PrAsO4 (I41/a) by r2SCAN => G 61 GPa, E 161 GPa
Pd2Si3 (#194), [0001] axis strained uniaxially by +2.4% by rev-vdW-DF2 => DOS within ~0.2 eV of EF 0.308 states/eV per atom, strain energy 4.898 meV atom⁻¹, uniaxial tensile stress (negative in compression) 3.651 GPa
Ba3Pd3Au2 (Cmcm) by r2SCAN => density of states at the Fermi energy 0.43 per eV per atom
Zn3Ni2Yb (#191) by r2SCAN => unscreened Drude plasma energy 4.94 eV, unscreened plasma energy (minimum over polarisation directions) 3.95 eV, lowest plasmon excitation energy 12.59 eV, LSPR quality factor −ε′/ε″ (λ = 633 nm) 0.42, percentage of solar radiation absorbed by an opaque slab 34 %, light transmittance τv of a 10 nm layer 32 %
ordered Ga0.5In0.5P (#12) by AK13 => mean electronic dielectric constant ε∞ 9.830, directionally averaged long-wavelength refractive index 3.135
Ga2Mn3Tb3Si (#189) by r2SCAN => orbital-resolved DOS at EF for Tb 5d (eV⁻¹ per Tb atom) 0.55, orbital-resolved DOS at EF for Mn 3d (eV⁻¹ per Mn atom) 0.50, orbital-resolved DOS at EF for Ga 4s (eV⁻¹ per Ga atom) 0.006, orbital-resolved DOS at EF for Ga 4p (eV⁻¹ per Ga atom) 0.23, orbital-resolved DOS at EF for Si 3p (eV⁻¹ per Si atom) 0.13
PdNb2O6 (C2/c) by r2SCAN => second-order elastic constant C11 187 GPa, second-order elastic constant C12 66.7 GPa, second-order elastic constant C13 127 GPa, second-order elastic constant C22 165 GPa, second-order elastic constant C23 93.5 GPa, second-order elastic constant C33 271 GPa
Rh5In6 (Immm) by r2SCAN => formation energy per atom -0.51 eV per atom
Ac2SrH4S2 (#139), 600 K by r2SCAN => lattice component of thermal conductivity (κl) 3.4 W m⁻¹ K⁻¹, lattice thermal conductivity without isotope scattering 3.4 W m⁻¹ K⁻¹, κL at 100 nm grain size 2.5 W m⁻¹ K⁻¹, thermal diffusivity due to phonons 1.8 mm²/s, CV 1.89 MJ/(m³ K), anharmonic phonon line width in % of frequency (heat-capacity-weighted average) 7.2
NiCrAs (#189) by r2SCAN => volume 13.5 Å^3/atom; vs expt.: volume = 13.09 Å³/atom (diffraction)
Lu6Ge4O17 (#13), neutral Lu vacancy, 4g site at (0.45, 0.25, 0.03), under Lu-rich conditions by r2SCAN => energy of formation with atoms fixed at their unrelaxed positions 16.16 eV, ΔM_net 1 μB
TbNd2Rb3S6 (#12) by r2SCAN+rVV10 shifted to the HSE06 gap => n(589 nm, E ⊥ ab) 2.18, refractive index along the b axis at 589 nm 2.31, refractive index n along [100] at λ = 589 nm 2.31